Simulation summary

hexagonal GaTi2 (No. 194), -3% (0001) biaxial strain by LDA => average DOS within approximately ±0.2 eV of the Fermi level 0.969 states/eV per atom, strain energy Es 29.27 meV atom⁻¹, ⟨σ∥⟩ (tension positive) -11.12 GPa
orthorhombic In2PtYb (No. 63) by r2SCAN => formation energy from the elements -0.84 eV atom⁻¹
cubic O3RbSb (No. 201) by HSE06 => calculated band gap Eg 3.73 eV
monoclinic Ge2KSbTe4 (No. 12) by r²SCAN+rVV10 (remark: without LO-TO splitting) => maximum zone-center phonon frequency (no LO-TO splitting) 169 1/cm
cubic zinc oxide (No. 216), uniaxial [111] strain of -4.5%, laterally clamped by PBE0 => calculated smallest valence-to-conduction band gap at the same k-point 3.144 eV; vs measured: unstrained ZnO (zinc blende, F-43m): band gap = 3.27 eV
monoclinic O11SrTa2V2 (No. 8) by HSE06 => calculated Eg^dir 4.22 eV
NaCl-type lanthanum monosulfide, +2% (001) biaxial strain by PBEsol => resistivity ρ at 300 K 16.0 μΩ·cm; vs measured: unstrained LaS (cubic, Fm-3m): resistivity = 25 μΩ cm
monoclinic BaFeK2S4 (No. 5) by r2SCAN => formation energy from the elements -1.25 eV atom⁻¹
orthorhombic PtTi (No. 63), spin-restricted by r2SCAN => volume per atom 16.1 A^3/atom; vs measured: PtTi (Pm-3m): volume = 16.26 Å³/atom (diffraction)
monoclinic iron(II) oxide (No. 14) by r²SCAN+U => density ρ 4.73 g cm⁻³; vs measured: FeO (wüstite, Fm-3m): density = 5.7 g/cm³
cubic Au4NaSr (No. 216) by PBEsol => ω_log 7.8 meV, λep⟨(ħω)²⟩ 29 meV²
tetragonal CMo2NTi2 (No. 119) by MACE-MPA-0 (machine-learned potential) => lowest optical-branch frequency at the BZ center (negative for an imaginary mode) 100.3 1/cm
tetragonal Al2Li2NbRe (No. 129), spin-restricted by r2SCAN => density ρ 5.66 g cm⁻³, atomization energy per atom 4.30 eV atom⁻¹, electronic DOS g(EF) 0.44 per eV per atom
orthorhombic B2Fe2W (No. 26) by PBE => largest atomic magnetic moment 1.75 μB, spontaneous magnetization 0.00 T, magnitude of the spin polarisation of the Fermi-level density of states 0.0 %, ferromagnetic stabilization energy relative to the lowest competing magnetic order -22 meV per magnetic atom
rhombohedral cesium dichloroiodide (No. 166) by r²SCAN+rVV10 => net magnetization 0.00 μB/atom
hcp tin by PBEsol (remark: without LO-TO splitting) => maximum zone-center phonon frequency (no LO-TO splitting) 109 1/cm; vs measured: Sn (β-Sn, I41/amd): highest zone-centre phonon = 132.5 cm⁻¹ (Γ5 mode, neutron scattering)
orthorhombic GeNaO4Rh (No. 59) by r2SCAN => volume per atom 12.2 A^3/atom
ReO3-type uranium(VI) oxide by r²SCAN+rVV10 => total (electronic + ionic) dielectric constant 21.9
trigonal Al3P2Sb (No. 156), cell parameters taken from Al3P2As by LDA => average DOS within approximately ±0.2 eV of the Fermi level 0.070 states/eV per atom
tetragonal CrCu2FeS4 (No. 121) by r2SCAN => net magnetization 0.25 μB/atom
δ-niobium nitride by PBEsol => bulk modulus B 336 GPa; vs measured: bulk modulus = 292 GPa (single crystal, from measured single-crystal elastic constants)
ZrVN (P4/nmm) by r2SCAN => lowest optical-branch frequency at the BZ center (negative for an imaginary mode) 174.5 1/cm, phonon-limited basal-plane resistivity at 300 K 12.40 μΩ·cm, c-axis resistivity due to electron-phonon scattering at 300 K 16.77 μΩ·cm, electron-phonon coupling strength λ 0.306, electronic mean free path ℓ at 300 K 10.22 nm
double perovskite MnO6ReSr2 by r2SCAN => largest atomic magnetic moment 3.87 μB, spontaneous magnetization 0.34 T, magnitude of the spin polarisation of the Fermi-level density of states 7 %; vs measured: saturation moment per atom = 0.28 μB (double perovskite, 4.2 K, at 5 T)
monoclinic B3LiNa2O6 (No. 15) by r2SCAN => density ρ 2.46 g cm⁻³, formation energy ΔEcp relative to the most competing phases 42 meV atom⁻¹, atomization energy per atom 5.71 eV atom⁻¹
tetragonal Al2BaO6Zr (No. 123), at 2.5 GPa by PBEsol => ΔV/V0 -1.201 %
tetragonal lithium hydroxide (No. 142) by HSE06 => calculated Eg^dir 6.60 eV, density ρ 1.72 g cm⁻³; vs measured: LiOH (P4/nmm): density = 1425 kg/m³ (solid near melting temperature)
LaNi2Sn2 (P21/m) by r2SCAN => formation energy from the elements -0.58 eV atom⁻¹
PrHCl2 (P63/mmc) by optB86b-vdW (remark: 4f moments left out) => net magnetization 0.00 μB/atom
tetragonal AlTc2 (No. 139), neutral Tc monovacancy, Al-rich limit, 27-atom supercell by PBEsol => defect formation enthalpy ΔHf 2.58 eV
hexagonal rubidium tetrafluoroferrate(III) (No. 189), double counting: following, kelvin: 600 by PBEsol+DMFT at 600 K => percentage of magnetic-ion-derived states at the poorer edge of the DMFT gap Eg, reported as 0 if Eg is zero or set by a wide band 51 %
trigonal LiScSi2Zn2 (No. 164) by r2SCAN => volume per atom 15.7 A^3/atom
tetragonal Al2CuIr (No. 123) by PBEsol => lowest optical-branch frequency at the BZ center (negative for an imaginary mode) 120.9 1/cm, phonon-limited basal-plane resistivity at 300 K 12.31 μΩ·cm, c-axis resistivity due to electron-phonon scattering at 300 K 10.45 μΩ·cm, electronic mean free path ℓ at 300 K 17.06 nm